Ca1 Pb1 (P4/mmm) by PET-OMAD-S (machine-learned potential) => Voigt–Reuss–Hill shear modulus 18.38 GPa, modulus of elasticity (Hill average) 46.05 GPa, ω_max(Γ) of the simulation cell 184.8 cm-1, Voigt-Reuss-Hill Poisson ratio ν_VRH 0.253, longitudinal wave velocity of the polycrystalline aggregate 2.784 km s⁻¹, transverse acoustic velocity v_T in polycrystalline form 1.602 km s⁻¹
sodium fluoborate (NaBF₄) (P2₁/m) by r²SCAN => volumetric mass density 2.64 g cm⁻³, cohesive energy per atom 4.95 eV atom⁻¹; vs experiment: NaBF4 (phase not stated): density 2.47 g/cm³ (298 K, orthorhombic crystals)
LiPN2 (I-42d), at 10 GPa by PBE0@PBE => calculated lowest direct bandgap 6.499 eV
Al1 Hf1 N3 Zr1 (I4mm) by PET-OMAD-S (machine-learned potential) => lowest zone-centre optic mode frequency (negative when imaginary) 79.60 cm-1
A15 V₃Pt (Pm3̄n) by LDA => DOS within ~0.2 eV of E_F 1.306 states/eV per atom
In2 P1 Sb1 (P4̄m2) by LDA => elastic stiffness c44 33.91 GPa, Voigt-Reuss-Hill Poisson ratio ν_VRH 0.301, hardness (Vickers, empirical estimate) 4.007 GPa, longitudinal wave velocity of the polycrystalline aggregate 4.101 km s⁻¹, transverse acoustic velocity v_T in polycrystalline form 2.188 km s⁻¹, Debye characteristic temperature from elastic data 237.9 K
As4 Mg5 Zn1 (C2) by HSE06 => calculated E_g 1.1 eV
Mo1 O12 W3 (Cm), at p = 10 GPa by LDA => calculated lowest direct bandgap 1.060 eV
Fe4 Li1 O8 Pd1 (C2/m) by r²SCAN+U => mean atomic volume 11 Å3/atom
ferric antimonate (FeSbO₄) (P2₁2₁2) by r²SCAN+U => volumetric mass density 6.14 g cm⁻³, energy relative to competing phases 5 meV per atom; vs experiment: FeSbO4 (rutile, P42/mnm): density 6 g/cm³ (powder)
Bi1 Sb1 Se2 Te1 (R3m), nanosheet, 3-layer by PBE+D3(BJ) => energy of cleavage 0.4 J/m²
Li1 O6 Ru1 W1 (P4̄2₁m) by r²SCAN+U => magnetic moment per atom 0.0 μ_B/atom
Ca2 O1 Sn2 Y2 (I4/mmm) by r²SCAN+rVV10 => heat of formation -1.5 eV atom⁻¹
Ba1 F4 Hg1 (I4/mcm) by r²SCAN => heat of formation -2.9 eV atom⁻¹
La4 P3 S2 Th1 (I4/mmm) by PBEsol => volumetric mass density 6.20 g cm⁻³, N(E_F) 0.40 per eV per atom
Hf1 N1 Ru1 (P3m1) by PBEsol => K_0 221 GPa
Ba3CeTe7 (Imm2) by r²SCAN+rVV10 => magnetic moment per atom 0.0 μ_B/atom
As2 K2 Pd1 (Cmcm) by r²SCAN+rVV10 => calculated E_g 0.8 eV
P1 Rh4 Si1 (P4/mmm) by r²SCAN => heat of formation -0.8 eV atom⁻¹
AlB2-type scandium diboride (P6/mmm) by PET-MAD-S 1.6 (machine-learned potential) => mean atomic volume 10 Å3/atom; vs experiment: volume 10.08 Å³/atom (diffraction)
La5 Na3 Sb6 (R3) by HSE06 => calculated E_g 0.7 eV
K1 Se1 Te1 (I4̄2d), temperature: 300 by r²SCAN+rVV10 => max. principal κ_L (300 K, BTE, r2SCAN) 0.37 W m⁻¹ K⁻¹, r2SCAN-BTE orientationally averaged lattice thermal conductivity at 300 K in the isotopically pure limit 0.34 W m⁻¹ K⁻¹, four-phonon contribution to the total scattering rate of heat-carrying phonons at 300 K (BTE, r2SCAN) 18 %, mean free path above which phonons carry half of the heat at 300 K (Boltzmann transport, r²SCAN) 10.1 nm
caustic soda (NaOH) (Amm2) by r²SCAN+rVV10 => magnetic moment per atom 0.0 μ_B/atom
Al4 As7 Ga3 (R3m), R3m ordering, 14% unlike pairs by PBE => calculated lowest direct bandgap 0.773 eV